{"formula": "Al3In", "sg": "Pm-3m", "xc": "GGA-PBE", "remark": "doubtful: it includes the strain energy of another functional's geometry", "energy of mixing from Al and In in the Fm-3m structure [meV/atom]": 159.6}
{"formula": "PbRb", "sg": "C2/c, no. 15", "xc": "HSE", "calculated band gap [eV]": 0.7}
{"formula": "BaGeOTeS", "sg": "P2₁2₁2₁, no. 19", "xc": "HSE06+D3", "calculated least direct gap [eV]": 3.01, "density [g/cm³]": 5.07, "energy above competing phases [meV/atom]": -3}
{"formula": "Pt₂RhSr₃", "sg": "P6₃/mcm, no. 193", "xc": "r²SCAN+rVV10", "remark": "the magnetic order is undecided", "largest atomic moment [μB]": 0.55, "magnetisation [T]": 0.03, "size of the spin polarisation at Fermi level [%]": 32, "lead of parallel spins over the best other order [meV per magnetic atom]": 3}
{"formula": "ordered SiSe₀.₅S₁.₅", "sg": "P222₁, no. 17", "xc": "vdW-DF-cx", "density [g/cm³]": 2.87, "energy above competing phases [meV/atom]": 9}
{"formula": "ordered Cd₀.₂₅Zn₀.₇₅O", "sg": "Cm, no. 8", "xc": "PET-OMAD-S (machine-learned potential)", "bulk modulus [GPa]": 129}
{"formula": "Au2Sc5F21", "sg": "P-1", "xc": "r²SCAN+rVV10", "bulk modulus [GPa]": 36}
{"formula": "BiCs₂Br₆", "sg": "Fm3̄m, no. 225", "xc": "r²SCAN+rVV10", "density [g/cm³]": 4.93, "energy above competing phases [meV/atom]": 27, "cohesive energy [eV/atom]": 2.77, "states at Fermi level [per eV per atom]": 0.42}
{"formula": "Al2InN3", "sg": "P-3m1", "xc": "HSEsol", "calculated band gap [eV]": 3.8}
{"formula": "Fe₄TiSi₃", "sg": "P4/mmm, no. 123", "xc": "r²SCAN", "volume [Å³/atom]": 11}
{"formula": "Ni₂LuHo₂", "sg": "C2/m, no. 12", "xc": "r²SCAN", "remark": "4f moments left out; the magnetic order is undecided", "largest atomic moment [μB]": 0.04, "magnetisation [T]": 0.03, "lead of parallel spins over the best other order [meV per magnetic atom]": 4}
{"formula": "cubic ReO3", "sg": "Pm-3m", "case": "-2.25% uniaxial strain along [110]", "xc": "RPBE", "mean Fermi velocity [10⁵ m/s]": 8.204, "Drude plasma energy (mean over directions) [eV]": 5.574, "resistivity times mean free path, ρλ (mean over directions) [10⁻¹⁶ Ω m²]": 13.28, "energy relative to the unstrained cell [meV/atom]": 5.002, "uniaxial stress, positive in tension [GPa]": -4.938, "measured": "ReO3 (Pm-3m): plasma energy 5.5 eV (by Drude analysis of optical data, on a bulk sample)"}
{"formula": "cubic diamond (carbon)", "case": "under biaxial strain of -1.6% in the (001) plane", "xc": "GGA-PBEsol", "energy relative to the unstrained cell [meV/atom]": 11.10, "mean in-plane stress, positive in tension [GPa]": -19.91}
{"formula": "Sc₆TeO₁₂", "sg": "R3̄, no. 148", "xc": "r²SCAN", "density [g/cm³]": 4.53, "energy above competing phases [meV/atom]": -23, "cohesive energy [eV/atom]": 6.52}
{"formula": "brucite (MgH₂O₂)", "xc": "HSE06@PBE", "calculated band gap [eV]": 6.5}
{"formula": "ordered Mg₀.₅Zn₀.₅Se", "sg": "R3̄m, no. 166", "xc": "GGA-PBE", "formation energy [eV/atom]": -0.8}
{"formula": "LiF", "sg": "Fm-3m", "case": "at 20 GPa", "xc": "GW (G₀W₀@PBE)", "calculated smallest direct gap [eV]": 15.66, "measured": "LiF (Fm-3m) at ambient pressure: band gap 14.2 eV"}
{"formula": "alpha-aluminum trifluoride", "sg": "R3̄c, no. 167", "xc": "GGA-PBEsol", "volume [Å³/atom]": 11, "measured": "volume 10.90 Å³/atom (diffraction)"}
{"formula": "Sn₃Sc₅", "sg": "P6₃/mcm, no. 193", "xc": "r²SCAN", "formation energy [eV/atom]": -0.8}
{"formula": "RbSb2F7", "sg": "P21/m", "xc": "r²SCAN", "electronic permittivity": 2.36, "lowest optical vibration at Γ [cm⁻¹]": 4, "highest vibration at Γ, with the longitudinal shift [cm⁻¹]": 583, "lowest polar vibration [cm⁻¹]": 4}
{"formula": "Be₃Nb", "sg": "R3̄m, no. 166", "xc": "GGA-PBE", "formation energy [eV/atom]": -0.2}
{"formula": "Sc2CBr2", "sg": "R-3m", "xc": "r²SCAN+rVV10", "lowest optical vibration at Γ [cm⁻¹]": 84, "highest vibration at Γ, with the longitudinal shift [cm⁻¹]": 609, "mean frequency of the polar vibrations [cm⁻¹]": 193}
{"formula": "ScTmS₃", "sg": "R32, no. 155", "xc": "r²SCAN", "remark": "4f moments left out", "magnetic moment [μB/atom]": 0.0}
{"formula": "CaPtSn", "sg": "Pnma", "xc": "r²SCAN+rVV10", "magnetic moment [μB/atom]": 0.0}
{"formula": "Tl₃Au₂Ba", "sg": "P6/mmm, no. 191", "case": "element: Ba", "xc": "a learned potential, harmonic, on a structure that the potential relaxed and DFT didn't", "lowest optical phonon at Γ (negative if imaginary) by a learned potential [cm⁻¹]": -33, "highest phonon at Γ without the LO shift by a learned potential [cm⁻¹]": 139, "lowest phonon among the waves that double the cell (negative if imaginary) by a learned potential [cm⁻¹]": -33, "most imaginary phonon (negative, or 0 if there is none) by a learned potential [cm⁻¹]": -33, "top of the phonon spectrum by a learned potential [cm⁻¹]": 153}
{"formula": "MgCl2", "sg": "Pmma", "case": "sheet, 3 layers", "xc": "r²SCAN+D3(BJ)", "cleavage energy [J/m2]": 0.2}
{"formula": "CrB-type calcium monosilicide", "xc": "PET-OMAD-S (machine-learned potential)", "remark": "without LO-TO splitting", "highest zone-center phonon [cm-1]": 382, "measured": "CaSi (Cmcm): highest zone-centre phonon 355.9 cm⁻¹ (film, micro-Raman at room temperature)"}
{"formula": "TaVW4C3", "sg": "Cm", "xc": "r²SCAN", "shear modulus [GPa]": 168.1, "Young's modulus [GPa]": 430}
{"formula": "LiMgPdSn", "sg": "F-43m", "xc": "r²SCAN+rVV10", "volume [Å³/atom]": 17, "measured": "volume 16.54 Å³/atom (diffraction)"}
{"formula": "calcium–sulfur defect pair in the Ga₃₂In₄N₃₆ lattice", "xc": "VASP (HSE06 on PBE+U geometries)", "level above the valence edge [eV]": 0.5239, "barrier to hole capture [eV]": 0.0174, "log10 of the hole capture coefficient [cm³/s]": -7.03, "luminescence energy [eV]": 1.90}
{"formula": "Th3Tc2Ge3", "sg": "Cmcm", "xc": "r²SCAN", "calculated band gap [eV]": 0.0}
{"formula": "In2AlP3", "sg": "I-4m2", "xc": "GGA-PBEsol", "formation energy [eV/atom]": -0.3}